Formula & Symmetry & Functional & Remark & Result & lab value \\
\hline
Ca2 Sn9 Sr1 & P4/mmm & r²SCAN & - & energy above hull 65 meV/atom; cohesive energy 3.30 eV/atom; states at Fermi level 0.27 per eV per atom; unenhanced Sommerfeld coefficient 7.6 mJ/(mol K²); density 6.28 g/cm³; formation energy with spin-orbit coupling -0.358 eV/atom & - \\
Pt1 Si2 & Pnnm & r²SCAN & - & energy above hull 42 meV/atom; cohesive energy 5.42 eV/atom; states at Fermi level 0.33 per eV per atom; unenhanced Sommerfeld coefficient 2.37 mJ/(mol K²); density 8.70 g/cm³; formation energy with spin-orbit coupling -0.411 eV/atom & - \\
In2 Th3 Y1 & Fmm2 & r2SCAN, quasi-harmonic to first order, at constant pressure, with the electrons' part, if any & - & heat capacity at constant pressure at 300 K by r2SCAN 154.2 J/(mol K) & - \\
Ge1 Si1 Ti2 & P21/m & r²SCAN & - & isochoric heat capacity (50 K) 10.8 J/(mol K); isochoric heat capacity (100 K) 40.8 J/(mol K); isochoric heat capacity (200 K) 75.2 J/(mol K); isochoric heat capacity (298 K) 87.2 J/(mol K); isochoric heat capacity (600 K) 96.4 J/(mol K); isochoric heat capacity (1000 K) 98.4 J/(mol K) & - \\
Gd(SO4)(OH) & P21/c & r²SCAN & - & isochoric heat capacity (50 K) 23.2 J/(mol K); isochoric heat capacity (100 K) 56.8 J/(mol K); isochoric heat capacity (200 K) 98.4 J/(mol K); isochoric heat capacity (298 K) 124.8 J/(mol K); isochoric heat capacity (600 K) 164.8 J/(mol K); isochoric heat capacity (1000 K) 181.6 J/(mol K) & - \\
cubic dimagnesium germanide (Mg2Ge) & - & PET-OMAD-S (machine-learned potential) & - & mean linear thermal expansion coefficient at 300 K 20.49 10⁻⁶/K; mean Grüneisen parameter at 300 K 1.669; heat capacity at constant pressure at 300 K 71.79 J/(mol K); entropy at 298.15 K 91.71 J/(mol K) & linear thermal expansion coefficient = 15 10⁻⁶/K (300 K), Grüneisen parameter = 1.46 (polycrystal, 295 K, macroscopic value from thermal expansion and calorimetry), heat capacity = 16.62 cal/(mol K) (298 K), standard entropy = 20.67 cal/(mol K) (298 K) \\
Ag1 Cu3 & P63/mmc & r²SCAN & - & energy above hull 102 meV/atom; cohesive energy 3.54 eV/atom; states at Fermi level 0.32 per eV per atom; unenhanced Sommerfeld coefficient 3.00 mJ/(mol K²); density 9.57 g/cm³ & - \\
amorphous Ti50Ta26Zr24 oxide & - & r2SCAN+rVV10 & a learned potential made the glass & vibrational entropy at 300 K 2.18 k_B per atom; zero-point energy 72.9 meV/atom & - \\